r²SCAN predicts that NiAs-type scandium monotelluride has a C13 of 60.08 GPa, a C33 of 112.5 GPa, a C44 of 63.07 GPa, a directionally averaged bare plasma frequency of 3.131 eV, an in-plane Drude plasma frequency of 2.669 eV and a free-carrier plasma energy in the c direction of 3.894 eV. GGA-PBEsol predicts that N2ScY [P-4m2] has a C13 of 122.1 GPa, a C33 of 143.5 GPa, a C44 of 56.54 GPa, a Hill-averaged Poisson ratio of 0.377, a longitudinal sound speed in the polycrystalline material of 6.518 km/s and a S-wave velocity of the polycrystalline material of 2.894 km/s. GGA-PBEsol gives δ′-niobium mononitride a C13 of 181.8 GPa, a C33 of 662.5 GPa, a C44 of 213.6 GPa, a Hill-averaged Poisson ratio of 0.244, a longitudinal sound speed in the polycrystalline material of 8.566 km/s and a S-wave velocity of the polycrystalline material of 4.984 km/s. In experiments on NbN (hexagonal epsilon-NbN, P63/mmc), the Poisson's ratio is 0.272 (ceramic, 300 K, ultrasonic interferometry), the longitudinal speed of sound is 8.77 km/s (ceramic, 300 K, ultrasonic interferometry) and the transverse speed of sound is 4.91 km/s (ceramic, 300 K, ultrasonic interferometry). GGA-PBEsol gives Al2AsP [R-3m] a C13 of 70.22 GPa, a C33 of 150.5 GPa, a C44 of 57.88 GPa, a directionally averaged bare plasma frequency of 5.460 eV, an in-plane Drude plasma frequency of 5.583 eV and a free-carrier plasma energy in the c direction of 5.207 eV. GGA-PBEsol gives hexagonal lithium phosphide a C13 of 3.73 GPa, a C33 of 108.0 GPa, a C44 of 25.82 GPa, a Hill-averaged Poisson ratio of 0.165, a longitudinal sound speed in the polycrystalline material of 7.726 km/s and a S-wave velocity of the polycrystalline material of 4.896 km/s. GGA-PBEsol gives AlBPSb [P3m1] a C13 of 33.87 GPa, a C33 of 224.1 GPa, a C44 of 41.01 GPa, a Hill-averaged Poisson ratio of 0.237, a H_V (empirical estimate) of 8.762 GPa and a longitudinal sound speed in the polycrystalline material of 6.416 km/s. GGA-PBEsol predicts that C2MoV [P-3m1] has a C13 of 254.4 GPa, a C33 of 665.3 GPa, a C44 of 250.5 GPa, a Hill-averaged Poisson ratio of 0.247, a longitudinal sound speed in the polycrystalline material of 9.058 km/s and a S-wave velocity of the polycrystalline material of 5.250 km/s. GGA-PBEsol predicts that CaTa2O6 (calcium metatantalate) [P-31m] has a C13 of 59.24 GPa, a C33 of 106.4 GPa, a C44 of 42.87 GPa, a Hill-averaged Poisson ratio of 0.296, a longitudinal sound speed in the polycrystalline material of 5.117 km/s and a S-wave velocity of the polycrystalline material of 2.753 km/s. GGA-PBEsol predicts that C2SiTi [P3m1] has a C13 of 135.9 GPa, a C33 of 192.2 GPa, a C44 of 70.82 GPa, a Hill-averaged Poisson ratio of 0.311, a longitudinal sound speed in the polycrystalline material of 8.869 km/s and a S-wave velocity of the polycrystalline material of 4.646 km/s. GGA-PBEsol predicts that CuBr (cuprous bromide) [P63mc] has a C13 of 41.88 GPa, a C33 of 88.56 GPa, a C44 of 10.78 GPa, a Hill-averaged Poisson ratio of 0.391, a longitudinal sound speed in the polycrystalline material of 3.615 km/s and a S-wave velocity of the polycrystalline material of 1.530 km/s. Experimentally, CuBr (F-43m) has a longitudinal speed of sound of 3.33 km/s (single crystal, low temperature, resonant Brillouin scattering). GGA-PBEsol gives W2GeSi [P-6m2] a C13 of 196.9 GPa, a C33 of 409.0 GPa, a C44 of 206.2 GPa, a directionally averaged bare plasma frequency of 3.733 eV, an in-plane Drude plasma frequency of 3.292 eV and a free-carrier plasma energy in the c direction of 4.486 eV. GGA-PBEsol gives AlAs2B [P-4m2] a C13 of 62.70 GPa, a C33 of 188.3 GPa, a C44 of 72.92 GPa, a Hill-averaged Poisson ratio of 0.234, a H_V (empirical estimate) of 9.354 GPa and a longitudinal sound speed in the polycrystalline material of 6.429 km/s. GGA-PBEsol gives PbNb2O6 (lead metaniobate) [P-31m] a C13 of 58.12 GPa, a C33 of 98.23 GPa, a C44 of 38.19 GPa, a Hill-averaged Poisson ratio of 0.316, a longitudinal sound speed in the polycrystalline material of 5.022 km/s and a S-wave velocity of the polycrystalline material of 2.607 km/s. Measurements on PbNb2O6 (Amm2) find a longitudinal speed of sound of 3300 m/s (poled piezoelectric ceramic). PBE+D3(BJ) predicts that 2H-tin(IV) sulfide ((0001) plane strained biaxially by -1%) has a C13 of 13.90 GPa, a C33 of 31.46 GPa, a C44 of 10.47 GPa, an E_strained − E_unstrained of 2.286 meV atom⁻¹ and a Hill-averaged Poisson ratio of 0.242. Experimentally, unstrained SnS2 (2H (also labelled 1T), trigonal berndtite, P-3m1) has a C33 of 39 GPa (single crystal, 295 K, rho*v_L^2 from time-domain Brillouin scattering velocity). GGA-PBE gives TaMo2 [I4/mmm] (on the lattice of WMo2) a C13 of 185.1 GPa, a C33 of 463.4 GPa, a C44 of 111.6 GPa, a Hill-averaged Poisson ratio of 0.308, a longitudinal sound speed in the polycrystalline material of 5.840 km/s and a S-wave velocity of the polycrystalline material of 3.075 km/s. GGA-PBEsol predicts that ZnO (zinc(II) oxide) ((0001) plane strained biaxially by +1.2%) has a C13 of 105.2 GPa, a C33 of 193.6 GPa, a C44 of 37.58 GPa, an E_strained − E_unstrained of 1.735 meV atom⁻¹, a ⟨σ_∥⟩ (tension positive) of 2.537 GPa and a Hill-averaged Poisson ratio of 0.368. Experiment gives unstrained ZnO (P63mc) a C13 of 105.1 GPa (single crystal, 300 K), a C33 of 211 GPa and a Poisson's ratio of 0.351 (ceramic, 298 K, 0.5% porosity). Experiment gives unstrained ZnO (hexagonal, P63mc) a C44 of 42.5 GPa (single crystal, 293 K). GGA-PBEsol predicts that MgO3Zn2 [I-4m2] (uniaxially strained by +1.5% along [001]) has a C13 of 121.8 GPa, a C33 of 163.6 GPa, a C44 of 66.81 GPa, an E_strained − E_unstrained of 0.370 meV atom⁻¹, a longitudinal stress in uniaxial tension (+) or compression (−) of 0.847 GPa and a Hill-averaged Poisson ratio of 0.362. GGA-PBEsol predicts that hexagonal close-packed lutetium has a C13 of 23.49 GPa, a C33 of 101.6 GPa, a C44 of 34.66 GPa, a directionally averaged bare plasma frequency of 4.393 eV, an in-plane Drude plasma frequency of 3.721 eV and a free-carrier plasma energy in the c direction of 5.495 eV. As measured, it has a C13 of 28 GPa (hcp, single crystal, 300 K, adiabatic), a C33 of 82.47 GPa (hcp, single crystal, 147.4 K) and a C44 of 26.79 GPa (hcp, single crystal, 300 K). GGA-PBEsol predicts that MgGeN2 (magnesium germanium nitride) [R-3m] has a C13 of 54.10 GPa, a C33 of 432.9 GPa, a C44 of 131.0 GPa, a Hill-averaged Poisson ratio of 0.193, a longitudinal sound speed in the polycrystalline material of 8.561 km/s and a S-wave velocity of the polycrystalline material of 5.279 km/s. GGA-PBEsol predicts that PtRuTa2 [I4/mmm] has a C13 of 204.8 GPa, a C33 of 448.1 GPa, a C44 of 131.0 GPa, a directionally averaged bare plasma frequency of 6.310 eV, an in-plane Drude plasma frequency of 6.892 eV and a free-carrier plasma energy in the c direction of 4.946 eV. GGA-PBEsol predicts that defect chalcopyrite mercury gallium selenide has a C13 of 30.57 GPa, a C33 of 54.57 GPa, a C44 of 29.53 GPa, a Hill-averaged Poisson ratio of 0.266, a longitudinal sound speed in the polycrystalline material of 3.217 km/s and a S-wave velocity of the polycrystalline material of 1.816 km/s. GGA-PBEsol gives Al2BInN4 [P-42m] (uniaxially strained by +1% along [001]) a C13 of 149.0 GPa, a C33 of 312.9 GPa, a C44 of 154.0 GPa, an E_strained − E_unstrained of 0.628 meV atom⁻¹, a longitudinal stress in uniaxial tension (+) or compression (−) of 2.129 GPa and a Hill-averaged Poisson ratio of 0.263. GGA-PBEsol gives CuAl [P63/mmc] a C13 of 73.33 GPa, a C33 of 269.9 GPa, a C44 of 48.30 GPa, a directionally averaged bare plasma frequency of 6.926 eV, an in-plane Drude plasma frequency of 6.979 eV and a free-carrier plasma energy in the c direction of 6.819 eV. GGA-PBE predicts that Os (osmium) [P63/mmc] has a C13 of 226.3 GPa, a C33 of 825.4 GPa, a C44 of 252.9 GPa, a Hill-averaged Poisson ratio of 0.237, a longitudinal sound speed in the polycrystalline material of 5.836 km/s and a S-wave velocity of the polycrystalline material of 3.425 km/s. Experiment gives it a C13 of 217.8 GPa (single crystal, 300 K), a C33 of 819.9 GPa (single crystal, 300 K), a C44 of 259.2 GPa (single crystal, 300 K), a Poisson's ratio of 0.25 (hcp, 298 K, annealed), a longitudinal speed of sound of 5750 m/s (polycrystal, 293 K) and a transverse speed of sound of 3340 m/s (hcp).